First-principles data

Zn2SSe (space group Cm), Cm order with 61% unlike pairs by Stillinger-Weber (force field) -> volume 21.5 Å³ per atom
SrCaZnP2 (strontium calcium zinc phosphide) (space group Cmc21), (001) plane strained biaxially by -3% by DFT-r2SCAN -> volume 22.7 Å³ per atom
RaSnSeS2 (space group Pnma) by HSE06+D3 -> volume 25.4 Å³ per atom
Cu2ZnICl3 (space group Cm) by DFT-HSE06 -> volume 25.1 Å³ per atom
La2Al2Se3S (space group Pm) by HISS -> volume 23.5 Å³ per atom
ordered InP0.4As0.6 (space group I-4m2), (110) plane strained biaxially by +0.8% by PET-OMat-S (machine-learned potential) -> volume 28.5 Å³ per atom
Ga3AsBi2 (space group I-4m2) by DFT-r2SCAN -> volume 28.7 Å³ per atom
intermetallic Mg8Au2Ga (space group C2/m) by DFT-r2SCAN -> volume 19.9 Å³ per atom
PdIrNi2Ge2 (space group P-6m2) by PET-OMat-S (machine-learned potential) -> volume 13.7 Å³ per atom
Nb4GaC2P (space group P-6m2), at 3 GPa by DFT-PBEsol -> volume 13.6 Å³ per atom
Ta2MoSi2 (tantalum molybdenum silicide) (space group P4/mbm) by r²SCAN+SOC -> volume 15.2 Å³ per atom
Fe7TaO12 (space group C2/m) by DFT-r2SCAN -> volume 11.1 Å³ per atom
intermetallic CoCuSn8 (space group C222) by DFT (LDA) -> volume 22.0 Å³ per atom
Cu2HgSiTe2Se2 (space group C2) by r²SCAN+rVV10 -> volume 24.8 Å³ per atom
InBP2 (space group P3m1), +1.5% biaxial strain in the (0001) plane by DFT-PBEsol -> volume 18.2 Å³ per atom
ordered In0.6Al0.4Sb (space group I-4m2) by MS-PBEl -> volume 33.2 Å³ per atom
intermetallic Mn3Ir5 (space group Cmmm) by DFT-r2SCAN -> volume 13.8 Å³ per atom
FeIn2Se4 (iron indium selenide) (space group I-4) by r²SCAN+rVV10 -> volume 27.0 Å³ per atom
Sc4GeSe3 (space group P2/c), (001) plane strained biaxially by -1% by DFT-PBEsol -> volume 19.6 Å³ per atom
LiMgAl3Si9O24 (space group R3) by DFT-r2SCAN -> volume 17.6 Å³ per atom
HCl (space group Fm-3m), at 1.5 GPa by rev-vdW-DF2 -> volume 11.2 Å³ per atom [experiment: HCl (Cmc21) at ambient pressure: volume 19.77 Å³/atom (diffraction)]
L12 VPd3 by DFT-PBEsol -> volume 14.1 Å³ per atom [experiment: VPd3 (I4/mmm): volume 14.34 Å³/atom (diffraction)]
intermetallic Ni3AgCu2In2 (space group R3m) by DFT-r2SCAN -> volume 13.9 Å³ per atom
Ni5PdGe3 (space group Amm2) by MACE-MPA-0 (machine-learned potential) -> volume 12.6 Å³ per atom